First-principles data

Ca1 Ga2 Zn6 (P4/mmm, #123); DFT-r2SCAN; formation energy relative to the convex hull: 67 meV/atom; E_coh: 2.04 eV per atom; DOS at the Fermi level: 0.24 per eV per atom; bare electronic specific heat coefficient γ: 5.22 mJ/(mol K²); ρ: 6.32 g/cm³
Au2 Ca3 Sb1 (P-3m1, #164); DFT-r2SCAN; formation energy relative to the convex hull: 57 meV/atom; E_coh: 3.55 eV per atom; DOS at the Fermi level: 0.26 per eV per atom; bare electronic specific heat coefficient γ: 3.72 mJ/(mol K²); ρ: 6.87 g/cm³; SOC-corrected formation energy: -0.934 eV per atom
Pt3AuZn8 (I4/mmm); DFT-r2SCAN; formation energy relative to the convex hull: 93 meV/atom; E_coh: 3.04 eV per atom; DOS at the Fermi level: 0.30 per eV per atom; bare electronic specific heat coefficient γ: 8.4 mJ/(mol K²); ρ: 10.37 g/cm³; SOC-corrected formation energy: -0.332 eV per atom
Ir1 Ti3 (Immm, #71); DFT-r2SCAN; formation energy relative to the convex hull: 5 meV/atom; E_coh: 5.90 eV per atom; DOS at the Fermi level: 0.85 per eV per atom; bare electronic specific heat coefficient γ: 7.96 mJ/(mol K²); ρ: 8.94 g/cm³; SOC-corrected formation energy: -0.609 eV per atom; vs lab value: Ir1 Ti3 (Pm-3n): Sommerfeld coefficient 22.48 mJ/(mol K²) (from the heat capacity, on a polycrystal)
TaCrAl (Amm2); DFT-r2SCAN; formation energy relative to the convex hull: 68 meV/atom; E_coh: 5.18 eV per atom; DOS at the Fermi level: 0.56 per eV per atom; bare electronic specific heat coefficient γ: 3.93 mJ/(mol K²); ρ: 9.76 g/cm³; SOC-corrected formation energy: -0.169 eV per atom
Sc6TaO12 (R-3); DFT-r2SCAN; formation energy relative to the convex hull: 67 meV/atom; E_coh: 7.06 eV per atom; DOS at the Fermi level: 0.43 per eV per atom; bare electronic specific heat coefficient γ: 19.2 mJ/(mol K²); ρ: 4.91 g/cm³; SOC-corrected formation energy: -3.571 eV per atom
Ba1 In1 (Cmcm, #63); DFT-r2SCAN; formation energy relative to the convex hull: 0.0 meV/atom; E_coh: 2.80 eV per atom; DOS at the Fermi level: 0.27 per eV per atom; bare electronic specific heat coefficient γ: 1.30 mJ/(mol K²); ρ: 5.74 g/cm³
Li2Sn5 (P4/mbm); DFT-r2SCAN; formation energy relative to the convex hull: 37 meV/atom; E_coh: 2.93 eV per atom; DOS at the Fermi level: 0.38 per eV per atom; bare electronic specific heat coefficient γ: 6.23 mJ/(mol K²); ρ: 6.14 g/cm³; SOC-corrected formation energy: -0.150 eV per atom
PtZr6Br15 (Im-3m); r²SCAN+rVV10; formation energy relative to the convex hull: 7 meV/atom; E_coh: 4.46 eV per atom; DOS at the Fermi level: 0.49 per eV per atom; bare electronic specific heat coefficient γ: 25.3 mJ/(mol K²); ρ: 5.15 g/cm³; SOC-corrected formation energy: -1.542 eV per atom
Cu1 Ni3 Pd4 (C2/m, #12); DFT-r2SCAN; formation energy relative to the convex hull: 43 meV/atom; E_coh: 4.28 eV per atom; DOS at the Fermi level: 0.80 per eV per atom; bare electronic specific heat coefficient γ: 15.12 mJ/(mol K²); ρ: 10.56 g/cm³
Ir6 Nb1 V1 (P-6m2, #187); DFT-r2SCAN; formation energy relative to the convex hull: 24 meV/atom; E_coh: 7.33 eV per atom; DOS at the Fermi level: 0.36 per eV per atom; bare electronic specific heat coefficient γ: 6.80 mJ/(mol K²); ρ: 18.79 g/cm³; SOC-corrected formation energy: -0.591 eV per atom
Ga1 Ru2 Sc1 (P4/mmm, #123); DFT-r2SCAN; formation energy relative to the convex hull: 50 meV/atom; E_coh: 5.33 eV per atom; DOS at the Fermi level: 0.86 per eV per atom; bare electronic specific heat coefficient γ: 8.08 mJ/(mol K²); ρ: 8.79 g/cm³